Simulation summary

At the r2SCAN+rVV10 level, Zn3AsI2Cl (Pm, No. 6) shows a calculated direct band gap with SOC of 1.52 eV.
According to r2SCAN meta-GGA, BaSi2 (P4_332, No. 212) has a 5p-projected electron count per Ba site in the occupied bands of 6.0, a band center ε_5p − E_VBM of occupied Ba states of -14.00 eV, a 3p-projected electron count per Si site in the occupied bands of 3.3 and a band center ε_3p − E_VBM of occupied Si states of -3.34 eV.
At the r2SCAN meta-GGA level, Ga2CuPt4Cr (P4/mmm, No. 123) shows a shear modulus μ of 68.4 GPa, a Young's modulus (Y) of 185 GPa, a Poisson's coefficient ν of 0.35, a mass density of 15 g/cm³, an inverse volume compressibility of 204 GPa and a Ranganathan–Ostoja-Starzewski anisotropy index of 0.72.
According to r2SCAN meta-GGA, Au9BaSb2 (R-3m, No. 166) has an average Bader volume per Ba atom of 26.6 Å^3, an average Bader volume per Au atom of 22.3 Å^3 and an average Bader volume per Sb atom of 26.6 Å^3.
According to r2SCAN meta-GGA, Ni4ScSi (Cmmm, No. 65) has a total magnetic moment per atom of 0.00 μB per atom.
According to LAK, Ag2CdSnS4 (I-42m) (remark: doubtful: it includes the strain energy of another functional's geometry) has a formation energy of -0.57 eV/atom. Measurements on Ag2CdSnS4 (phase not stated) find a formation enthalpy of -383.3 kJ/mol (298 K).
At the r2SCAN+rVV10 with HSE06 band edges level, rhombohedral Bi2Te3(0001) on a tetragonal SrWO4(001) substrate shows a VBO (Bi2Te3 − SrWO4) of 2.61 eV and a CBO (Bi2Te3 − SrWO4) of -3.08 eV.
At the r2SCAN meta-GGA level, Sn3ZnHf5 (P6_3/mcm, No. 193) shows a formation energy of -0.45 eV/atom.
At the HSE06 hybrid DFT level, a Ga-on-vanadium substitution (Ga(V)) in tetragonal zircon VBiO4 (1-in-6 replacement) (remark: doubtful: it includes the strain energy of another functional's geometry) shows a substitution energy E_sub of 7.27 eV.
According to r2SCAN+rVV10, Tl4GeS4 (Cc, No. 9) has an elastic stiffness C44 of 11.6 GPa, an elastic stiffness C55 of 8.6 GPa, an elastic stiffness C66 of 7.4 GPa, an elastic stiffness C15 of -1.7 GPa, an elastic stiffness C25 of 4.9 GPa and an elastic stiffness C35 of 2.3 GPa.
According to PBEsol+D3(BJ), body-centered tetragonal ZnO has an average volume per atom of 12.1 Å^3/atom. Experimentally, ZnO (P63mc) has a volume of 11.80 Å³/atom (diffraction).
At the HSE06 hybrid DFT level, WOF4 (I4, No. 79) shows a calculated band gap Eg of 6.31 eV.